We ran r2SCAN+rVV10 on trigonal Zr3TeCl7 (space group P3m1) and found that its magnetic moment per atom is 0.00 μB/atom. When orthorhombic Sr4Pt3Ga (space group Pmm2) is calculated with TASK, the density of states N(E) averaged over approximately EF ± 0.4 eV is 0.325 states/eV per atom. We ran r2SCAN + spin-orbit coupling on tetragonal YFe2Al2C (space group P4/mmm) and found that its μ_orb of Fe (spins ∥ [1 −1 0]) is 0.048 Bohr magnetons. When monoclinic Tl3LaBr6 (space group P21/c) is calculated with r2SCAN+rVV10, the energy above the hull (EAH) is 60 meV atom⁻¹, the E_coh is 3.47 eV/atom, the density is 5.67 g/cc and the E_form (SOC) is -1.401 eV/atom. When cubic Ag3Sn2Ge3P6 (space group I-43m) is calculated with DFT (r2SCAN), the average linear coefficient of thermal expansion (CTE) at 1000 K is 12.0 ppm/°C and the average linear coefficient of thermal expansion (CTE) at 1300 K is 12.1 ppm/°C. We ran r2SCAN+rVV10 with HSE06 band edges on Er on Sr's site in Ra2SrSe3 (space group P-3m1) (remark: 4f levels left out) and found that its (0/+) level relative to the valence band maximum is 2.92 eV and its (0/+) level's depth below the conduction band minimum is 0.04 eV. When tetragonal Mg3RhPd2 (space group P4/mmm) is calculated with DFT (r2SCAN), the computed Eg is 0.00 eV. We ran DFT (PBEsol) on HfWN2 (space group P-6) (-1.6% biaxial strain in the (10-10) plane) and found that its density of states N(E) averaged over approximately EF ± 0.4 eV is 0.153 states/eV per atom, its strain energy per atom is 11.43 meV atom⁻¹ and its ⟨σ∥⟩ (tension positive) is -10.13 GPa. We ran DFT (r2SCAN) on monoclinic KFePt3O8 (space group Cm) and found that its average spin moment ms per Fe site including the moments it induces is 4.88 Bohr magnetons. When triclinic C14H18N12NiO8 (space group P-1) is calculated with r2SCAN+rVV10, the volume per atom is 9.5 Å³ per atom. When monoclinic KCrSnO4 (space group Pm) is calculated with r2SCAN+U, the average spin moment ms per Cr site including the moments it induces is 3 Bohr magnetons. We ran r2SCAN+U and HSE06 on triclinic BaSr2CrF8 (space group P-1) and found that its frequency of the highest polar LO mode is 522 cm-1. When a tetragonal CaRh2Si2(103) slab (space group I4/mmm) (Rh-terminated, with Si beneath) is calculated with DFT (r2SCAN), the workfunction is 3.96 eV. When a tetragonal GeVO4(110) slab (space group I41md) (terminated by 2 O, with GeV beneath) is calculated with r2SCAN+U, the magnetic moment within the atomic spheres of the uppermost V atoms is 0.75 Bohr magnetons. When monoclinic AgGa11Sn (space group C2/m) is calculated with DFT (r2SCAN), the intraband plasma frequency is 6.94 eV, the root-mean-square Fermi velocity is 9.93 ×10⁵ m/s, the resistivity–mean free path product (ρλ) is 10.8 ×10⁻¹⁶ Ω m², the lowest Drude plasma frequency is 6.30 eV, the largest intraband plasma frequency is 7.61 eV and the ρ0λ along the best axis is 9.32 ×10⁻¹⁶ Ω m². We ran r2SCAN+rVV10 on hexagonal Zr2At3Br3 (space group P-62m) and found that its energy separation between the two highest valence bands is 1.93 eV. When monoclinic CsLiBeBr4 (space group P21/m) is calculated with r2SCAN+rVV10, the absolute value of eQV_zz/h at the lithium nucleus is 0.013 MHz, the highest ν_NQR(Li) is 0.007 MHz, the electric field gradient (EFG) Vzz at beryllium nuclei is -0.12 ×10²¹ V/m², the quadrupole asymmetry parameter for beryllium is 0.96, the absolute value of eQV_zz/h at the beryllium nucleus is 0.153 MHz and the highest ν_NQR(Be) is 0.088 MHz. We ran DFT (r2SCAN) on rhombohedral ordered CdSe0.4Te0.6 (space group R3m) and found that its volume per atom is 32.6 Å³ per atom. When In7S10 (space group R32) is calculated with r2SCAN+rVV10, the formation energy is -0.70 eV/atom. When LaMgAgSn2 (space group I-4m2) is calculated with DFT (r2SCAN), the intraband plasma frequency is 3.55 eV, the root-mean-square Fermi velocity is 4.18 ×10⁵ m/s, the resistivity–mean free path product (ρλ) is 18.5 ×10⁻¹⁶ Ω m², the lowest Drude plasma frequency is 3.04 eV, the largest intraband plasma frequency is 4.40 eV and the ρ0λ along the best axis is 11.4 ×10⁻¹⁶ Ω m². We ran r2SCAN+rVV10 on rhombohedral Sr3As (space group R-3m) and found that its μ_As is 0.05 Bohr magnetons. We ran r2SCAN+rVV10 on trigonal SrCu2Te2 (space group P-3m1) and found that its density of states effective mass for electrons is 2.1 m₀, its Nc at room temperature is 7.5e+19 per cm³, its energy separation between the two lowest conduction bands is 0.26 eV, its valence-band hole effective mass is 0.39 m₀, its density-of-states mass md* for holes is 0.74 m₀ and its VB effective density of states at room temperature is 1.6e+19 per cm³. When monoclinic LaP5O14 (space group P21/c) is calculated with hybrid DFT (HSE06), the computed lowest direct bandgap is 7.57 eV and the computed fundamental gap including spin–orbit effects is 7.48 eV. We ran r2SCAN+SOC on a neutral gallium-site vacancy (V(Ga)) in tetragonal ZrAuGa2 (space group P4/mmm) (32-site supercell, all Δμ = 0 relative to the elemental phases) and found that its formation energy is 1.44 eV. We ran r2SCAN+rVV10 with HSE06 band edges on hexagonal SrCuAs (10-10) with an orthorhombic LaAsTe (101) overlayer and found that its valence-band offset (film minus the substrate) is -0.42 eV and its conduction-band offset (film minus the substrate) is -0.48 eV. When Ni3PtO2(BO3)2 (space group C2/m) is calculated with r2SCAN+U shifted to the HSE06 gap, the long-wavelength limit of the optical refractive index n∞ is 2.13, the ε∞ is 4.55, the refractive index at 589 nm is 2.22, the zero-frequency electronic birefringence Δn(0) is 0.122, the birefringence Δn at 589 nm is 0.147 and the Abbe value is 18. When cubic Ba2HfIrO6 (space group Fm-3m) is calculated with DFT (r2SCAN), the mean-field critical temperature is 334 K, the Weiss constant θ is 334 K and the magnon energy bandwidth is 241 meV. When orthorhombic LaGaO3 (space group Pnma) is calculated with PBE0, the second-order elastic constant C33 is 332 GPa, the second-order elastic constant C44 is 104 GPa and the second-order elastic constant C66 is 106 GPa. We ran DFT (r2SCAN) on the interface between CaLu and Al2O3 (remark: a learned potential made the glass) and found that its vacuum WF of the gate electrode with the dielectric removed is 2.833 eV and its rigid work of separation is 3.058 J m-2. We ran DFT (PBEsol) on orthorhombic Ti2MoN3 (space group Immm) (P = 3 GPa) and found that its density of states N(E) averaged over approximately EF ± 0.2 eV is 0.444 states/eV per atom. We ran DFT (r2SCAN) on tetragonal Pr3Si6N11 (space group P4bm) and found that its volume per atom is 12.5 Å³ per atom. In the lab, Pr3Si6N11 (P4bm) shows a volume of 12.35 Å³/atom (diffraction). We ran r2SCAN+rVV10 on triclinic C15H26O3S (space group P1) and found that its elastic constant C44 is 9.6 GPa, its elastic constant C55 is 5.4 GPa, its elastic constant C66 is 7.9 GPa, its elastic constant C14 is -1.2 GPa, its elastic constant C15 is -0.3 GPa and its elastic constant C16 is 2.7 GPa.